Simulation summary

1. GeSi7 [#146]: PET-OMAD-S (machine-learned potential) min. optical phonon freq. at Γ (imag. as negative) 98.77 cm^-1, mean linear expansion coefficient α at 300 K 2.198 ×10⁻⁶ K⁻¹, average Grüneisen parameter at 300 K 0.280, constant-pressure heat capacity (Cp) at 300 K 168.48 J/(mol K), entropy S at T = 298.15 K 197.92 J/(mol K)
2. discandium trisulfide (Sc2S3) [#167]: r2SCAN meta-GGA min. optical phonon freq. at Γ (imag. as negative) 122.2 cm^-1, mean linear expansion coefficient α at 300 K 7.577 ×10⁻⁶ K⁻¹, average Grüneisen parameter at 300 K 1.134, constant-pressure heat capacity (Cp) at 300 K 113.30 J/(mol K), entropy S at T = 298.15 K 131.95 J/(mol K) [experimental value: Sc2S3 (Fddd): standard entropy 29.5 cal/(mol K) (298 K)]
3. C11b Zr2Pd: DFT (PBEsol) min. optical phonon freq. at Γ (imag. as negative) 121.1 cm^-1, mean linear expansion coefficient α at 300 K 9.627 ×10⁻⁶ K⁻¹, average Grüneisen parameter at 300 K 1.857, constant-pressure heat capacity (Cp) at 300 K 74.58 J/(mol K), entropy S at T = 298.15 K 118.26 J/(mol K)
4. MgSc2HfO6 [#148]: r2SCAN meta-GGA min. optical phonon freq. at Γ (imag. as negative) 138.2 cm^-1, mean linear expansion coefficient α at 300 K 6.204 ×10⁻⁶ K⁻¹, average Grüneisen parameter at 300 K 0.818, constant-pressure heat capacity (Cp) at 300 K 189.2 J/(mol K), entropy S at T = 298.15 K 165.8 J/(mol K)
5. BaAs2P [C2/m]: r2SCAN meta-GGA min. optical phonon freq. at Γ (imag. as negative) 55.16 cm^-1, mean linear expansion coefficient α at 300 K 13.15 ×10⁻⁶ K⁻¹, average Grüneisen parameter at 300 K 1.143, constant-pressure heat capacity (Cp) at 300 K 94.36 J/(mol K), entropy S at T = 298.15 K 147.24 J/(mol K)
6. NbAl [#11]: DFT (PBEsol) min. optical phonon freq. at Γ (imag. as negative) 157.9 cm^-1, mean linear expansion coefficient α at 300 K 7.393 ×10⁻⁶ K⁻¹, average Grüneisen parameter at 300 K 1.455, constant-pressure heat capacity (Cp) at 300 K 46.14 J/(mol K), entropy S at T = 298.15 K 52.58 J/(mol K)
7. Ir3Ge [#140]: PET-OMAD-S (machine-learned potential) min. optical phonon freq. at Γ (imag. as negative) 75.14 cm^-1, mean linear expansion coefficient α at 300 K 7.463 ×10⁻⁶ K⁻¹, average Grüneisen parameter at 300 K 2.331, constant-pressure heat capacity (Cp) at 300 K 96.36 J/(mol K), entropy S at T = 298.15 K 139.64 J/(mol K)
8. CaMg5Bi4 [#164]: PET-OMAD-S (machine-learned potential) min. optical phonon freq. at Γ (imag. as negative) 35.29 cm^-1, mean linear expansion coefficient α at 300 K 21.17 ×10⁻⁶ K⁻¹, average Grüneisen parameter at 300 K 1.741, constant-pressure heat capacity (Cp) at 300 K 247.1 J/(mol K), entropy S at T = 298.15 K 422.0 J/(mol K)
9. half-Heusler titanium nickel stannide (TiNiSn): PET-OMAD-S (machine-learned potential) min. optical phonon freq. at Γ (imag. as negative) 225.7 cm^-1, mean linear expansion coefficient α at 300 K 9.015 ×10⁻⁶ K⁻¹, average Grüneisen parameter at 300 K 1.480, constant-pressure heat capacity (Cp) at 300 K 69.99 J/(mol K), entropy S at T = 298.15 K 87.87 J/(mol K) [experimental value: linear thermal expansion coefficient 10.3 10⁻⁶/K (cubic half-Heusler, 295 K, temperature-dependent powder X-ray diffraction)]
10. monoclinic digallium trisulfide (Ga2S3): PET-OMAD-S (machine-learned potential) min. optical phonon freq. at Γ (imag. as negative) 69.58 cm^-1, mean linear expansion coefficient α at 300 K 16.02 ×10⁻⁶ K⁻¹, average Grüneisen parameter at 300 K 0.859, constant-pressure heat capacity (Cp) at 300 K 112.75 J/(mol K), entropy S at T = 298.15 K 145.05 J/(mol K) [experimental value: heat capacity 25 cal/(mol K) (298 K), standard entropy 142.8 J/(mol K) (monoclinic ordered metal-deficient zinc blende, powder, 298 K, integration of measured heat capacity)]
11. YSbO4 [#65]: r2SCAN meta-GGA min. optical phonon freq. at Γ (imag. as negative) 100.3 cm^-1, mean linear expansion coefficient α at 300 K 2.945 ×10⁻⁶ K⁻¹, average Grüneisen parameter at 300 K 0.631, constant-pressure heat capacity (Cp) at 300 K 114.00 J/(mol K), entropy S at T = 298.15 K 113.46 J/(mol K)
12. CuSi2P3 [#44]: PET-OMAD-S (machine-learned potential) min. optical phonon freq. at Γ (imag. as negative) 102.8 cm^-1, mean linear expansion coefficient α at 300 K 4.551 ×10⁻⁶ K⁻¹, average Grüneisen parameter at 300 K 0.715, constant-pressure heat capacity (Cp) at 300 K 124.38 J/(mol K), entropy S at T = 298.15 K 134.52 J/(mol K)
13. β-cristobalite SiO2 [I-42d]: r2SCAN meta-GGA min. optical phonon freq. at Γ (imag. as negative) 140.1 cm^-1, mean linear expansion coefficient α at 300 K 9.932 ×10⁻⁶ K⁻¹, linear thermal expansion coefficient perpendicular to the c axis at 300 K 15.78 ×10⁻⁶ K⁻¹, c-axis coefficient of thermal expansion (CTE) at 300 K -1.773 ×10⁻⁶ K⁻¹, average Grüneisen parameter at 300 K 0.417, constant-pressure heat capacity (Cp) at 300 K 44.31 J/(mol K) [experimental value: SiO2 (amorphous, fused quartz fiber): linear thermal expansion coefficient 0.5 10⁻⁶/K; SiO2 (low quartz, P3121): linear thermal expansion coefficient 14.2 10⁻⁶/K (in the basal plane, 273 to 393 K), linear thermal expansion coefficient 14 10⁻⁶/K (along c, 273 to 833 K); SiO2 (quartz, P3121): Grüneisen parameter 0.667 (thermal Grüneisen parameter); SiO2 (α): heat capacity 44.43 J/(mol K) (298 K)]
14. PtNiAl2 [#225]: r2SCAN meta-GGA min. optical phonon freq. at Γ (imag. as negative) 126.2 cm^-1, mean linear expansion coefficient α at 300 K 11.72 ×10⁻⁶ K⁻¹, average Grüneisen parameter at 300 K 2.347, constant-pressure heat capacity (Cp) at 300 K 94.12 J/(mol K), entropy S at T = 298.15 K 124.04 J/(mol K)
15. ScIn2AlN4 [#10]: r2SCAN meta-GGA min. optical phonon freq. at Γ (imag. as negative) 125.4 cm^-1, mean linear expansion coefficient α at 300 K 10.36 ×10⁻⁶ K⁻¹, average Grüneisen parameter at 300 K 2.242, constant-pressure heat capacity (Cp) at 300 K 160.96 J/(mol K), entropy S at T = 298.15 K 153.28 J/(mol K)
16. ScNb2B6 [#191]: PET-OMAD-S (machine-learned potential) min. optical phonon freq. at Γ (imag. as negative) 221.8 cm^-1, mean linear expansion coefficient α at 300 K 5.579 ×10⁻⁶ K⁻¹, average Grüneisen parameter at 300 K 1.343, constant-pressure heat capacity (Cp) at 300 K 145.62 J/(mol K), entropy S at T = 298.15 K 107.64 J/(mol K)
17. TiSi3O8 [#10]: r2SCAN meta-GGA min. optical phonon freq. at Γ (imag. as negative) 144.6 cm^-1, mean linear expansion coefficient α at 300 K 4.666 ×10⁻⁶ K⁻¹, average Grüneisen parameter at 300 K 1.340, constant-pressure heat capacity (Cp) at 300 K 182.2 J/(mol K), entropy S at T = 298.15 K 123.0 J/(mol K)
18. silver aluminium oxide (AgAlO2) [#122]: r2SCAN meta-GGA min. optical phonon freq. at Γ (imag. as negative) 59.81 cm^-1, mean linear expansion coefficient α at 300 K 6.768 ×10⁻⁶ K⁻¹, average Grüneisen parameter at 300 K 1.055, constant-pressure heat capacity (Cp) at 300 K 74.68 J/(mol K), entropy S at T = 298.15 K 94.52 J/(mol K)
19. RhNiAl2 [#225]: r2SCAN meta-GGA min. optical phonon freq. at Γ (imag. as negative) 174.9 cm^-1, mean linear expansion coefficient α at 300 K 9.951 ×10⁻⁶ K⁻¹, average Grüneisen parameter at 300 K 1.925, constant-pressure heat capacity (Cp) at 300 K 92.28 J/(mol K), entropy S at T = 298.15 K 106.24 J/(mol K)
20. MgAg2SnS4 [#82]: r2SCAN meta-GGA min. optical phonon freq. at Γ (imag. as negative) 31.08 cm^-1, mean linear expansion coefficient α at 300 K 4.720 ×10⁻⁶ K⁻¹, average Grüneisen parameter at 300 K 0.508, constant-pressure heat capacity (Cp) at 300 K 183.04 J/(mol K), entropy S at T = 298.15 K 284.24 J/(mol K)
21. In2SbBi [#122]: r2SCAN meta-GGA min. optical phonon freq. at Γ (imag. as negative) 30.18 cm^-1, mean linear expansion coefficient α at 300 K 5.361 ×10⁻⁶ K⁻¹, average Grüneisen parameter at 300 K 0.585, constant-pressure heat capacity (Cp) at 300 K 97.48 J/(mol K), entropy S at T = 298.15 K 188.16 J/(mol K)
22. SrCa2As2 [#164]: r2SCAN meta-GGA min. optical phonon freq. at Γ (imag. as negative) 98.08 cm^-1, mean linear expansion coefficient α at 300 K 13.14 ×10⁻⁶ K⁻¹, average Grüneisen parameter at 300 K 1.193, constant-pressure heat capacity (Cp) at 300 K 121.00 J/(mol K), entropy S at T = 298.15 K 185.80 J/(mol K)
23. Sc3GaN [Pm-3m]: r2SCAN meta-GGA min. optical phonon freq. at Γ (imag. as negative) 148.4 cm^-1, mean linear expansion coefficient α at 300 K 7.996 ×10⁻⁶ K⁻¹, average Grüneisen parameter at 300 K 1.321, constant-pressure heat capacity (Cp) at 300 K 109.80 J/(mol K), entropy S at T = 298.15 K 124.80 J/(mol K)
24. RhPt3 [P4/mmm]: DFT (PBEsol) min. optical phonon freq. at Γ (imag. as negative) 84.59 cm^-1, mean linear expansion coefficient α at 300 K 8.056 ×10⁻⁶ K⁻¹, average Grüneisen parameter at 300 K 2.467, constant-pressure heat capacity (Cp) at 300 K 102.48 J/(mol K), entropy S at T = 298.15 K 153.68 J/(mol K)
25. MgY2Al [#225]: DFT-LDA min. optical phonon freq. at Γ (imag. as negative) 160.6 cm^-1, mean linear expansion coefficient α at 300 K 11.42 ×10⁻⁶ K⁻¹, average Grüneisen parameter at 300 K 1.246, constant-pressure heat capacity (Cp) at 300 K 96.60 J/(mol K), entropy S at T = 298.15 K 134.48 J/(mol K)
26. Si7Sn [#121]: PET-OMAD-S (machine-learned potential) min. optical phonon freq. at Γ (imag. as negative) 94.65 cm^-1, mean linear expansion coefficient α at 300 K 1.722 ×10⁻⁶ K⁻¹, average Grüneisen parameter at 300 K 0.256, constant-pressure heat capacity (Cp) at 300 K 166.16 J/(mol K), entropy S at T = 298.15 K 188.32 J/(mol K)
27. Hf2C [R-3m]: DFT (PBEsol) min. optical phonon freq. at Γ (imag. as negative) 141.6 cm^-1, mean linear expansion coefficient α at 300 K 5.167 ×10⁻⁶ K⁻¹, average Grüneisen parameter at 300 K 1.046, constant-pressure heat capacity (Cp) at 300 K 62.97 J/(mol K), entropy S at T = 298.15 K 81.42 J/(mol K)
28. HfTi2O [#65]: PET-OMAD-S (machine-learned potential) min. optical phonon freq. at Γ (imag. as negative) 146.7 cm^-1, mean linear expansion coefficient α at 300 K 9.709 ×10⁻⁶ K⁻¹, average Grüneisen parameter at 300 K 1.575, constant-pressure heat capacity (Cp) at 300 K 87.12 J/(mol K), entropy S at T = 298.15 K 99.84 J/(mol K)
29. HfZr2GeO8 [#12]: r2SCAN meta-GGA min. optical phonon freq. at Γ (imag. as negative) 77.19 cm^-1, mean linear expansion coefficient α at 300 K 3.430 ×10⁻⁶ K⁻¹, average Grüneisen parameter at 300 K 0.851, constant-pressure heat capacity (Cp) at 300 K 227.3 J/(mol K), entropy S at T = 298.15 K 216.1 J/(mol K)
30. VWCr2 [#225]: DFT (PBEsol) min. optical phonon freq. at Γ (imag. as negative) 236.7 cm^-1, mean linear expansion coefficient α at 300 K 5.603 ×10⁻⁶ K⁻¹, average Grüneisen parameter at 300 K 1.555, constant-pressure heat capacity (Cp) at 300 K 91.20 J/(mol K), entropy S at T = 298.15 K 98.08 J/(mol K)
31. CdAlSbTe [#160]: r2SCAN meta-GGA min. optical phonon freq. at Γ (imag. as negative) 39.37 cm^-1, mean linear expansion coefficient α at 300 K 5.932 ×10⁻⁶ K⁻¹, linear thermal expansion coefficient perpendicular to the c axis at 300 K 5.494 ×10⁻⁶ K⁻¹, c-axis coefficient of thermal expansion (CTE) at 300 K 6.808 ×10⁻⁶ K⁻¹, average Grüneisen parameter at 300 K 0.691, constant-pressure heat capacity (Cp) at 300 K 94.72 J/(mol K)
32. W3Ti [P4/mmm]: r2SCAN meta-GGA min. optical phonon freq. at Γ (imag. as negative) 141.9 cm^-1, mean linear expansion coefficient α at 300 K 5.407 ×10⁻⁶ K⁻¹, average Grüneisen parameter at 300 K 1.681, constant-pressure heat capacity (Cp) at 300 K 96.44 J/(mol K), entropy S at T = 298.15 K 128.00 J/(mol K)